| crystal | space group | system | method | result | experiment |
|---|---|---|---|---|---|
| 2H-elemental silicon (Si) | - | - | PET-OMAD-S (machine-learned potential) | softest optical mode frequency at q = 0 (negative if unstable) 82.74 1/cm; orientation-averaged linear thermal expansion coefficient α_L(300 K) 3.375 ×10⁻⁶ K⁻¹; linear thermal expansion coefficient perpendicular to the c axis at 300 K 7.579 ×10⁻⁶ K⁻¹; c-axis coefficient of thermal expansion (CTE) at 300 K -5.034 ×10⁻⁶ K⁻¹; Grüneisen parameter at 300 K 0.526; C_p at 300 K 20.15 J/(mol K) | Si (Fd-3m): Grüneisen parameter = 0.44 (298 K, heat capacity taken from Debye model, expansion and bulk modulus), heat capacity = 20 J/(mol K) (300 K); Si (diamond cubic, Fd-3m): linear thermal expansion coefficient = 2.6 10⁻⁶/K (300 K); Si (diamond structure, Fd-3m): linear thermal expansion coefficient = 2.6 10⁻⁶/K (298 K); Si (phase not stated): linear thermal expansion coefficient = 2.6 10⁻⁶/K (silicon die, TMA) |
| WC-type hafnium monosulfide (HfS) | - | - | DFT-PBEsol | softest optical mode frequency at q = 0 (negative if unstable) 314.7 1/cm; orientation-averaged linear thermal expansion coefficient α_L(300 K) 6.610 ×10⁻⁶ K⁻¹; Grüneisen parameter at 300 K 1.489; C_p at 300 K 44.84 J/(mol K); standard entropy at 298.15 K 52.40 J/(mol K) | - |
| Ga2AlP2Sb | P3m1 | - | PET-OMAD-S (machine-learned potential) | softest optical mode frequency at q = 0 (negative if unstable) 52.72 1/cm; orientation-averaged linear thermal expansion coefficient α_L(300 K) 3.557 ×10⁻⁶ K⁻¹; linear thermal expansion coefficient perpendicular to the c axis at 300 K 6.128 ×10⁻⁶ K⁻¹; c-axis coefficient of thermal expansion (CTE) at 300 K -1.585 ×10⁻⁶ K⁻¹; Grüneisen parameter at 300 K 0.446; C_p at 300 K 134.10 J/(mol K) | - |
| pyrite-type osmium diselenide (OsSe2) | - | - | PET-OMAD-S (machine-learned potential) | softest optical mode frequency at q = 0 (negative if unstable) 111.6 1/cm; orientation-averaged linear thermal expansion coefficient α_L(300 K) 7.863 ×10⁻⁶ K⁻¹; Grüneisen parameter at 300 K 1.704; C_p at 300 K 70.32 J/(mol K); standard entropy at 298.15 K 88.17 J/(mol K) | - |
| O3-TiNaO2 | - | - | DFT-PBEsol | softest optical mode frequency at q = 0 (negative if unstable) 191.4 1/cm; orientation-averaged linear thermal expansion coefficient α_L(300 K) 13.29 ×10⁻⁶ K⁻¹; linear thermal expansion coefficient perpendicular to the c axis at 300 K 11.77 ×10⁻⁶ K⁻¹; c-axis coefficient of thermal expansion (CTE) at 300 K 16.34 ×10⁻⁶ K⁻¹; Grüneisen parameter at 300 K 1.612; C_p at 300 K 84.28 J/(mol K) | - |
| wurtzite BeO | P63mc | at 12 GPa | PET-OMAD-S (machine-learned potential) | softest optical mode frequency at q = 0 (negative if unstable) 302.1 1/cm; orientation-averaged linear thermal expansion coefficient α_L(300 K) 2.843 ×10⁻⁶ K⁻¹; linear thermal expansion coefficient perpendicular to the c axis at 300 K 3.941 ×10⁻⁶ K⁻¹; c-axis coefficient of thermal expansion (CTE) at 300 K 0.646 ×10⁻⁶ K⁻¹; Grüneisen parameter at 300 K 0.707; C_p at 300 K 24.76 J/(mol K) | BeO (P63mc) at ambient pressure: linear thermal expansion coefficient = 9 10⁻⁶/K (average value), linear thermal expansion coefficient = 8.2 10⁻⁶/K (in the basal plane, 293 to 793 K, X-ray powder diffraction), linear thermal expansion coefficient = 6.3 10⁻⁶/K (along c, 301 to 525 K), Grüneisen parameter = 1.19 (298 K), heat capacity = 25.6 J/(mol K) (298.15 K, evaluated compilation) |
| MnP-type PdSi | Pnma | - | DFT-PBEsol | softest optical mode frequency at q = 0 (negative if unstable) 95.80 1/cm; orientation-averaged linear thermal expansion coefficient α_L(300 K) 8.828 ×10⁻⁶ K⁻¹; Grüneisen parameter at 300 K 1.741; C_p at 300 K 46.16 J/(mol K); standard entropy at 298.15 K 57.42 J/(mol K) | linear thermal expansion coefficient = 16 10⁻⁶/K |
| PbSb2O6 (lead metaantimonate) | P-31m | - | PET-OMAD-S (machine-learned potential) | softest optical mode frequency at q = 0 (negative if unstable) 73.46 1/cm; orientation-averaged linear thermal expansion coefficient α_L(300 K) 6.891 ×10⁻⁶ K⁻¹; Grüneisen parameter at 300 K 0.816; C_p at 300 K 174.96 J/(mol K); standard entropy at 298.15 K 204.30 J/(mol K) | - |
| L12 Au3Cu | - | - | PET-OMAD-S (machine-learned potential) | softest optical mode frequency at q = 0 (negative if unstable) 85.32 1/cm; orientation-averaged linear thermal expansion coefficient α_L(300 K) 17.01 ×10⁻⁶ K⁻¹; Grüneisen parameter at 300 K 3.082; C_p at 300 K 102.08 J/(mol K); standard entropy at 298.15 K 177.68 J/(mol K) | - |
| In2GaAlSb4 | P-42m | - | DFT-PBEsol | softest optical mode frequency at q = 0 (negative if unstable) 39.91 1/cm; orientation-averaged linear thermal expansion coefficient α_L(300 K) 4.395 ×10⁻⁶ K⁻¹; Grüneisen parameter at 300 K 0.502; C_p at 300 K 190.48 J/(mol K); standard entropy at 298.15 K 325.12 J/(mol K) | - |
| Cd2MgTe3 | P3m1 | - | PET-OMAD-S (machine-learned potential) | softest optical mode frequency at q = 0 (negative if unstable) 24.99 1/cm; orientation-averaged linear thermal expansion coefficient α_L(300 K) 5.800 ×10⁻⁶ K⁻¹; Grüneisen parameter at 300 K 0.568; C_p at 300 K 144.90 J/(mol K); standard entropy at 298.15 K 270.18 J/(mol K) | - |
| Al3Cu | Cmmm | - | DFT-PBEsol | softest optical mode frequency at q = 0 (negative if unstable) 95.47 1/cm; orientation-averaged linear thermal expansion coefficient α_L(300 K) 19.97 ×10⁻⁶ K⁻¹; Grüneisen parameter at 300 K 2.312; C_p at 300 K 95.92 J/(mol K); standard entropy at 298.15 K 120.52 J/(mol K) | - |